Simulation summary

PbCPH6Br3 (Pm) by r²SCAN+rVV10 shifted to the HSE06 gap → computed absorption onset energy minus bandgap 0.10 eV, direct optical absorption onset E_onset at 10 μm⁻¹ 3.21 eV, direct optical absorption coefficient α at λ = 589 nm 0.00 per μm, ideal solar cell efficiency η (thickness L = 0.5 μm, direct absorption) 11.4 %
MgMn5Ti(PO4)6 (P1) by r²SCAN+U → mean atomic volume 12.4 Å^3/atom
HfH2 on AlN(0001) by r²SCAN with HSE06 band edges (remark: this method failed its lab check) → ΦBn 1.45 eV, ΦBp 4.15 eV
barium magnesium phosphide (BaMg2P2) (P-3m1), interstitial Mg (Mg(i)), Δμ at the growth limit of lowest defect ΔHf by r²SCAN+rVV10 with HSE06 band edges (remark: further charges may be stable) → defect formation energy E^f for a mid-gap Fermi level 0.06 eV
magnesium dicarbide (MgC2) (P4_2/mnm), Ir substitutional on Mg (Ir(Mg)), substitution level 1/16 by mTASK → total magnetic moment per cell 0.990 μ_B, maximum local spin moment 0.871 μ_B
film of AlAs(100) on NiO(100) by r²SCAN+rVV10 → ideal work of separation 1.47 J m⁻², minimum atom–atom distance between film and substrate 1.80 Å, interface dipole 1.54 eV
lanthanum platinum iodide (LaPtI) (P-3m1), +2.25% biaxial strain in (0001), no Poisson relaxation by MACE-MPA-0+D3(BJ) (machine-learned potential) → lowest optical phonon frequency at Γ (imaginary shown as negative) 32.30 cm-1
Nb-Fe-Pt-Sn compound Nb2FePtSn2 (I-42d), conduction-band electrons by r²SCAN + SOC (remark: The undoped crystal's own electrons and holes change the coefficient by 10 μV/K or more up to 10¹⁸ per cm³ at 600 K and up to 10¹⁹ at 900 K, and the second set's often at heavier doping and lower temperature too. Those values hang on the gap, and on giving electrons and holes the same relaxation time. HSE06 gives these bands a gap of 1.08 eV) → thermopower at 300 K for a doping level of 1e+18 cm⁻³ -458 uV/K, thermopower at 300 K for a doping level of 1e+19 cm⁻³ -264 uV/K, thermopower at 300 K for a doping level of 1e+20 cm⁻³ -102 uV/K, thermopower at 300 K for a doping level of 1e+21 cm⁻³ -21 uV/K
Ge3Te2Se (P3m1), T = 300 K by r²SCAN+rVV10 → median speed of the phonons responsible for heat conduction along the easiest heat-flow direction 1.3 km/s, median τph (heat carriers, highest-κ direction) 5.3 ps
BiAsO4 (I41/a) by r²SCAN+rVV10 → mean atomic volume 12.5 Å^3/atom; vs experimental value: volume 12.58 Å³/atom (diffraction)
lanthanum cobalt phosphide oxide (LaCoPO) (P4/nmm), (100) surface plane, 5.8 Å thick by LDA → WF 3.65 eV
AuOCl (P-1) by HSE06+D3(BJ) → ΔHf 0.11 eV per atom
C18H13Cl2NO3 (P-1) by r²SCAN+rVV10 → C 2p orbital occupancy per atom 2.7, VBM-referenced center of mass of the occupied C 2p partial DOS -4.94 eV, H 1s orbital occupancy per atom 0.7, VBM-referenced center of mass of the occupied H 1s partial DOS -5.41 eV, O 2p orbital occupancy per atom 4.3, VBM-referenced center of mass of the occupied O 2p partial DOS -4.52 eV
scandium titanium silicide (Sc2Ti3Si4) (P2_1/c) by r²SCAN → stiffness coefficient c44 85.0 GPa, stiffness coefficient c55 82.1 GPa, stiffness coefficient c66 113 GPa, stiffness coefficient c15 -0.3 GPa, stiffness coefficient c25 -4.8 GPa, stiffness coefficient c35 -11.7 GPa
Ta-W-Nb compound Ta2W3Nb2 (R-3m) by PBEsol → incompressibility 247 GPa
3C-carborundum (F-43m), C–vacancy complex (C(Si)–V(Si)) by r²SCAN (remark: C_Si–v_Si(+1) can rearrange into a lower defect; C_Si–v_Si can rearrange into a lower defect) → (0/+) CTL above the VBM 0.05 eV